At the r2SCAN+rVV10 level, KLiSe2 (space group I-42d) shows an E_hull of 115 meV atom⁻¹, an E_coh per atom of 3.00 eV/atom, a total DOS at the Fermi energy of 0.14 per eV per atom, a bare electronic specific heat coefficient γ of 1.28 mJ/(mol K²) and a calculated density of 3.01 g/cm3.
According to r2SCAN+rVV10, Ba₂MgPt₃Sb₄ (space group P4̄m2) has an E_hull of 32 meV atom⁻¹, an E_coh per atom of 4.48 eV/atom, a total DOS at the Fermi energy of 0.28 per eV per atom, a bare electronic specific heat coefficient γ of 6.7 mJ/(mol K²), a calculated density of 9.20 g/cm3 and a heat of formation with spin-orbit effects included of -0.881 eV/atom.
At the r2SCAN meta-GGA level, Y2Ni3 (space group Immm) shows an E_hull of 31 meV atom⁻¹, an E_coh per atom of 4.78 eV/atom, a total DOS at the Fermi energy of 0.97 per eV per atom, a bare electronic specific heat coefficient γ of 11.45 mJ/(mol K²) and a calculated density of 6.78 g/cm3.
According to r2SCAN meta-GGA, Ca₄Mn₃RuSi₄ (space group P4̄m2) has an E_hull of 34 meV atom⁻¹, an E_coh per atom of 4.12 eV/atom, a total DOS at the Fermi energy of 0.27 per eV per atom, a bare electronic specific heat coefficient γ of 7.6 mJ/(mol K²) and a calculated density of 3.69 g/cm3.
According to r2SCAN meta-GGA, Fe₃Pt₅ (space group Ibam) has an E_hull of 14 meV atom⁻¹, an E_coh per atom of 5.60 eV/atom, a total DOS at the Fermi energy of 0.52 per eV per atom, a bare electronic specific heat coefficient γ of 9.92 mJ/(mol K²), a calculated density of 16.48 g/cm3 and a heat of formation with spin-orbit effects included of -0.288 eV/atom.
According to r2SCAN meta-GGA, Mn₃FeN₄ (space group I4̄2m) has an E_hull of 69 meV atom⁻¹, an E_coh per atom of 4.60 eV/atom, a total DOS at the Fermi energy of 0.21 per eV per atom, a bare electronic specific heat coefficient γ of 3.84 mJ/(mol K²) and a calculated density of 5.21 g/cm3.
According to r2SCAN+rVV10, La₈Sb₄AsTe₃ (space group R3̄m) has an E_hull of 18 meV atom⁻¹, an E_coh per atom of 5.19 eV/atom, a total DOS at the Fermi energy of 0.40 per eV per atom, a bare electronic specific heat coefficient γ of 15.0 mJ/(mol K²), a calculated density of 6.33 g/cm3 and a heat of formation with spin-orbit effects included of -1.713 eV/atom.
According to r2SCAN meta-GGA, Pd₅Sn₂ (space group Ibam) has an E_hull of 16 meV atom⁻¹, an E_coh per atom of 4.36 eV/atom, a total DOS at the Fermi energy of 0.41 per eV per atom, a bare electronic specific heat coefficient γ of 6.79 mJ/(mol K²), a calculated density of 10.88 g/cm3 and a heat of formation with spin-orbit effects included of -0.489 eV/atom.
At the r2SCAN meta-GGA level, MgZr₂Ir₂ (space group P4/mbm) shows an E_hull of 54 meV atom⁻¹, an E_coh per atom of 6.21 eV/atom, a total DOS at the Fermi energy of 0.68 per eV per atom, a bare electronic specific heat coefficient γ of 8.00 mJ/(mol K²), a calculated density of 10.34 g/cm3 and a heat of formation with spin-orbit effects included of -0.739 eV/atom.
According to r2SCAN+rVV10, La₃YBi₃ (space group P2₁3) has an E_hull of 49 meV atom⁻¹, an E_coh per atom of 4.59 eV/atom, a total DOS at the Fermi energy of 0.57 per eV per atom, a bare electronic specific heat coefficient γ of 9.38 mJ/(mol K²), a calculated density of 8.12 g/cm3 and a heat of formation with spin-orbit effects included of -1.048 eV/atom.
According to r2SCAN meta-GGA, Sr2ScZrO6 (space group P21/c) has an E_hull of 83 meV atom⁻¹, an E_coh per atom of 6.34 eV/atom, a total DOS at the Fermi energy of 0.62 per eV per atom, a bare electronic specific heat coefficient γ of 14.5 mJ/(mol K²) and a calculated density of 4.90 g/cm3.
At the r2SCAN meta-GGA level, Ni₅Rh₃ (space group I4̄m2) shows an E_hull of 17 meV atom⁻¹, an E_coh per atom of 4.93 eV/atom, a total DOS at the Fermi energy of 0.90 per eV per atom, a bare electronic specific heat coefficient γ of 16.96 mJ/(mol K²) and a calculated density of 10.39 g/cm3.
At the r2SCAN meta-GGA level, Ba2Sr6RhIr (space group Fm-3m) shows an E_hull of 75 meV atom⁻¹, an E_coh per atom of 2.86 eV/atom, a total DOS at the Fermi energy of 0.52 per eV per atom, a bare electronic specific heat coefficient γ of 12.2 mJ/(mol K²), a calculated density of 4.14 g/cm3 and a heat of formation with spin-orbit effects included of -0.103 eV/atom.
At the r2SCAN meta-GGA level, YNi2Ga2 (space group P4/nmm) shows an E_hull of 22 meV atom⁻¹, an E_coh per atom of 4.42 eV/atom, a total DOS at the Fermi energy of 0.63 per eV per atom, a bare electronic specific heat coefficient γ of 7.40 mJ/(mol K²) and a calculated density of 7.18 g/cm3.
According to r2SCAN meta-GGA, La₄Co₄Ga (space group C2/m) has an E_hull of 87 meV atom⁻¹, an E_coh per atom of 4.28 eV/atom, a total DOS at the Fermi energy of 0.72 per eV per atom, a bare electronic specific heat coefficient γ of 15.39 mJ/(mol K²) and a calculated density of 7.18 g/cm3.
At the r2SCAN meta-GGA level, La₁₂Ag₅In (space group Immm) shows an E_hull of 38 meV atom⁻¹, an E_coh per atom of 3.75 eV/atom, a total DOS at the Fermi energy of 1.25 per eV per atom, a bare electronic specific heat coefficient γ of 53.1 mJ/(mol K²) and a calculated density of 6.68 g/cm3.
According to r2SCAN meta-GGA, TiV₅Sb₂ (space group P4̄m2) has an E_hull of 30 meV atom⁻¹, an E_coh per atom of 4.42 eV/atom, a total DOS at the Fermi energy of 0.88 per eV per atom, a bare electronic specific heat coefficient γ of 16.56 mJ/(mol K²), a calculated density of 7.45 g/cm3 and a heat of formation with spin-orbit effects included of -0.280 eV/atom.
At the r2SCAN meta-GGA level, Rh₂NbIn (space group I4/mmm) shows an E_hull of 0.0 meV atom⁻¹, an E_coh per atom of 5.45 eV/atom, a total DOS at the Fermi energy of 0.50 per eV per atom, a bare electronic specific heat coefficient γ of 4.68 mJ/(mol K²) and a calculated density of 10.71 g/cm3.
According to r2SCAN meta-GGA, Ti₄SbAsN₂ (space group P6̄m2) has an E_hull of 114 meV atom⁻¹, an E_coh per atom of 5.50 eV/atom, a total DOS at the Fermi energy of 0.51 per eV per atom, a bare electronic specific heat coefficient γ of 9.68 mJ/(mol K²), a calculated density of 6.32 g/cm3 and a heat of formation with spin-orbit effects included of -1.282 eV/atom.
At the r2SCAN meta-GGA level, HfTaGe (space group I4/mmm) shows an E_hull of 9 meV atom⁻¹, an E_coh per atom of 6.70 eV/atom, a total DOS at the Fermi energy of 0.38 per eV per atom, a bare electronic specific heat coefficient γ of 2.73 mJ/(mol K²), a calculated density of 13.12 g/cm3 and a heat of formation with spin-orbit effects included of -0.633 eV/atom.
At the r2SCAN+rVV10 level, AgIn₆Bi₂ (space group P2₁/c) shows an E_hull of 80 meV atom⁻¹, an E_coh per atom of 2.64 eV/atom, a total DOS at the Fermi energy of 0.45 per eV per atom, a bare electronic specific heat coefficient γ of 9.54 mJ/(mol K²), a calculated density of 8.47 g/cm3 and a heat of formation with spin-orbit effects included of 0.047 eV/atom.
According to r2SCAN meta-GGA, Pt₅CuZn₆ (space group P2/m) has an E_hull of 0.0 meV atom⁻¹, an E_coh per atom of 3.98 eV/atom, a total DOS at the Fermi energy of 0.20 per eV per atom, a bare electronic specific heat coefficient γ of 5.8 mJ/(mol K²), a calculated density of 14.19 g/cm3 and a heat of formation with spin-orbit effects included of -0.527 eV/atom.
According to r2SCAN meta-GGA, Er₄Ir₇Ge₆ (space group Im3̄m) (remark: 4f levels left out) has an E_hull of 0.0 meV atom⁻¹, a total DOS at the Fermi energy of 0.29 per eV per atom, a bare electronic specific heat coefficient γ of 11.7 mJ/(mol K²), a calculated density of 14.19 g/cm3 and a heat of formation with spin-orbit effects included of -0.970 eV/atom.
At the r2SCAN meta-GGA level, La₃Ni₂B₂N₃ (space group I4/mmm) shows an E_hull of 14 meV atom⁻¹, an E_coh per atom of 5.93 eV/atom, a total DOS at the Fermi energy of 0.35 per eV per atom, a bare electronic specific heat coefficient γ of 8.2 mJ/(mol K²) and a calculated density of 7.06 g/cm3. Measurements on it find a Sommerfeld coefficient of 26 mJ/(mol K²) (roughly, with some nitrogen vacancies, from the low-temperature heat capacity, on a polycrystal) and a density of 6.942 g/cm³ (tetragonal, calculated from X-ray cell).